Simulation summary

Task: estimate the hybrid DFT (HSE06) result for SbAsO3 in R3m, #160.
Answer: volume per atom 20.1 Å^3/atom
In the lab, SbAsO3 (P21/c) shows a volume of 16.22 Å³/atom (diffraction).

Q: What does DFT (r2SCAN) give for IrRhPt2 in P3m1, #156?
A: The elastic stiffness coefficient c13 is 201.7 GPa, the elastic stiffness coefficient c33 is 437.7 GPa, the elastic stiffness coefficient c44 is 60.89 GPa, the Drude ħω_p (rms average over x, y and z) is 6.770 eV, the ab-plane unscreened plasma frequency is 7.424 eV and the Drude plasma frequency for light polarized along c is 5.223 eV.

Task: estimate the DFT (PBEsol) result for the (10-10) face of Zr2TiN3 in P-3m1, #164 (5.5 Å film).
Answer: work function φ 3.59 eV

Q: What does r2SCAN's bands with HSE06's correction to the gap (with spin-orbit coupling) give for RbKSn2O3 in R-3m, #166 (temperature: 300, carriers: holes, doping: 19)?
A: The bandgap calculated with spin–orbit coupling (SOC) is 1.63 eV.

Task: estimate the r2SCAN+U result for BiMnO3 (bismuth manganite) in Cc, #9.
Answer: crystal density 8.34 g cm⁻³, E_hull (compound itself excluded from the hull) 28 meV atom⁻¹ and N(EF) 0.08 per eV per atom
Measurements on BiMnO3 (perovskite) find a density of 8.43 g/cm³ (from unit-cell volume).

Task: estimate the r2SCAN+rVV10 result for Li3Au2I5 in C222.
Answer: formation energy from the elements -0.78 eV atom⁻¹

Q: What does DFT (LDA) give for MgZnO2 in Cm?
A: The volume per atom is 11.6 Å^3/atom.

Task: estimate the r2SCAN+rVV10 result for Ra2LuBiO6 in Fm-3m, #225.
Answer: ΔE for O2 release 4.64 eV per molecule and first-step weight loss due to O2 release 1.7 %

Task: estimate the DFT (r2SCAN) result for LaPdAuInSn in P4/nmm, #129.
Answer: B0 93 GPa

Q: What does DFT (PBEsol) give for B2AsSb in R3m, #160 (+3% uniaxial strain along [0001], other dimensions held)?
A: The average nearest-neighbour interatomic distance is 2.143 Å, the shortest Sb nearest-neighbour distance is 2.216 Å and the longest Sb–neighbour distance in the first coordination sphere is 2.329 Å.

Q: What does a learned potential, quasi-harmonic to first order, on a structure that the potential relaxed and DFT didn't give for Zr3Mo2Ge3B in P6_3/mcm, #193?
A: The mean linear thermal expansivity at room temperature calculated with a machine-learned force field (MLFF) is 7.2 ×10⁻⁶ K⁻¹, the average linear CTE (300–1000 K, MLIP) is 7.7 ×10⁻⁶ K⁻¹, the average Grüneisen parameter at room temperature from a machine-learning potential is 1.66, the (∂P/∂T)_V at room temperature from a machine-learned interatomic potential is 3.85 MPa/K, the MLIP-predicted coefficient of thermal expansion αa at room temperature is 6.8 ×10⁻⁶ K⁻¹ and the b-axis CTE at room temperature (ML potential) is 6.8 ×10⁻⁶ K⁻¹.

Q: What does HSE06 under pressure (with r2SCAN's cells and pressures) give for K2HgSn in Cmcm, #63?
A: The derivative of the HSE06 energy gap with respect to ln V is 0.85 eV and the HSE06 volume deformation potential of the minimum direct band gap is 0.28 eV.

Q: What does PET-OMat-S (machine-learned potential) give for half-Heusler ZrCoBi?
A: The formation energy from the elements is -0.42 eV atom⁻¹.

Task: estimate the DFT (r2SCAN) result for Sc3BC2 in P4/mmm, #123.
Answer: magnetic moment 0.00 μ_B/atom

Q: What does DFT (r2SCAN) give for Mg9NiCu8Sn9 in I-4m2, #119?
A: The formation energy from the elements is -0.20 eV atom⁻¹.

Q: What does PET-OMat-S (machine-learned potential) give for TaAl2 in P6_222, #180?
A: The formation energy from the elements is -0.08 eV atom⁻¹.